DFT results

Calculations on ZrNiBi intermetallic (space group Cmcm) with r2SCAN+rVV10 (remark: metallic, and in good metals electrons carry most of the heat) yield a Pugh's ratio B/G of 2.87, a P-wave velocity VP of 2.99 km/s, a transverse elastic wave velocity vt of 1.46 km/s, a mean sound speed of 1.64 km/s, a T_Debye of 175 K and an amorphous limit of the lattice thermal conductivity of 0.42 W/(m K).
With r2SCAN with spin–orbit coupling, we obtain for Ge3TeSe2 (space group P3m1) (remark: The undoped crystal's own electrons and holes change the coefficient by 10 μV/K or more up to 10¹⁸ per cm³ at 600 K and up to 10¹⁹ at 900 K, and the second set's often at heavier doping and lower temperature too. Those values, of which some even have their sign reversed, hang on the gap, and on giving electrons and holes the same relaxation time. r2SCAN usually makes a gap too narrow. HSE06 gives these bands a gap of 0.55 eV) a thermopower of the undoped material at 600 K assuming DOS-proportional scattering of -202 uV/K and a thermopower of the undoped material at 900 K assuming DOS-proportional scattering of -138 uV/K.
Calculations on rutile GeO2 (space group P42/mnm) (-2% uniaxial strain along [110]) with rigid-ion Morse (force field) yield a V/N of 9.3 Å^3/atom. When unstrained GeO2 (P42/mnm) is measured, the volume is 9.20 Å³/atom (diffraction).
Calculations on wurtzite cadmium sulphide (space group P63mc) (+2% uniaxial deformation along [0001]) with PBEsol (remark: without LO-TO splitting) yield an ω_max(Γ) of 291 cm⁻¹. Measurements on CdS (F-43m) find a highest zone-centre phonon of 246 cm⁻¹ (film, 4.1 nm, 100 K, in situ resonant Raman).
Calculations on Tb5Ge3C (space group P63/mcm) with r²SCAN yield an interband ε2 averaged over 800–2500 nm of 22.
With r²SCAN, we obtain for Cs3Ta(O2)4 (cesium tetraperoxotantalate) (space group I-42m) an averaged Cs self-IFC of 37 N/m, an averaged Ta self-IFC of 710 N/m and an averaged O self-IFC of 217 N/m.
With r²SCAN, we obtain for In3N2P (space group P31m) a V/N of 18.6 Å^3/atom.
Calculations on iron phosphide (FeP3) (space group P-1) with r²SCAN yield a m* of holes at 16° from the a-axis of 1.3 m_0, an effective mass of holes in a direction inclined at 22° to [110] of 4.1 m_0 and a mh* (8° from c*) of 14 m_0.
With r²SCAN, we obtain for SrPd5Sn3 intermetallic (space group Cmcm) a mean atoms-in-molecules (AIM) basin volume for Sr of 21.5 Å³, a mean atoms-in-molecules (AIM) basin volume for Pd of 20.9 Å³ and a mean atoms-in-molecules (AIM) basin volume for Sn of 21.6 Å³.
With r2SCAN with HSE06 band edges, we obtain for a fluorine dopant on an oxygen site (FO) in beta-silver aluminate (Wyckoff position 4a at (0.12, 0.17, 0.44), chemical potentials set by the host's decomposition phases) a formation energy at the VBM for charge state +1 of -0.33 eV and a formation energy at the VBM for charge state 0 of 1.99 eV.
Calculations on the (100) surface of calcium phosphide (CaP4) (space group P21/c) (top layer a half layer of Ca, then P, from the bulk band edges) with r²SCAN yield a valence band maximum below the vacuum level of 3.29 eV.
Calculations on yttrium platinum silicide (Y3PtSi3) (space group C2/m) with r²SCAN yield an elastic tensor component C11 of 206 GPa, an elastic tensor component C12 of 67.2 GPa, an elastic tensor component C13 of 47.7 GPa, an elastic tensor component C22 of 197 GPa, an elastic tensor component C23 of 63.9 GPa and an elastic tensor component C33 of 190 GPa.
With r2SCAN with HSE06 band edges, we obtain for F on Se's site in Mg2Zn3SeS4 (space group I-4m2) (in the growth that favours it most) a formation energy at the VBM for charge state +1 of -0.64 eV, a formation energy at the VBM for charge state 0 of 1.92 eV and a formation energy at the VBM for charge state -1 of 5.13 eV.
With r2SCAN+rVV10, we obtain for K2Po (space group Fm-3m) a mean atoms-in-molecules (AIM) basin volume for K of 26.3 Å³ and a mean atoms-in-molecules (AIM) basin volume for Po of 78.3 Å³.
Calculations on tetragonal AlInP2(100) [zincblende (110)]/trirutile Bi2MgO6(110) with r2SCAN+rVV10 yield an ideal work of separation of 4.50 J m-2 and a minimum distance across the interface d_min of 1.61 Å.
With HSE06 with spin–orbit coupling, we obtain for p-type carriers in cinnabar-type mercury selenide (space group P3221) a 300 K Seebeck coefficient when doped to 1e+18 carriers per cubic centimeter of 621 uV/K, a 300 K Seebeck coefficient when doped to 1e+19 carriers per cubic centimeter of 423 uV/K, a 300 K Seebeck coefficient when doped to 1e+20 carriers per cubic centimeter of 226 uV/K and a 300 K Seebeck coefficient when doped to 1e+21 carriers per cubic centimeter of 61 uV/K.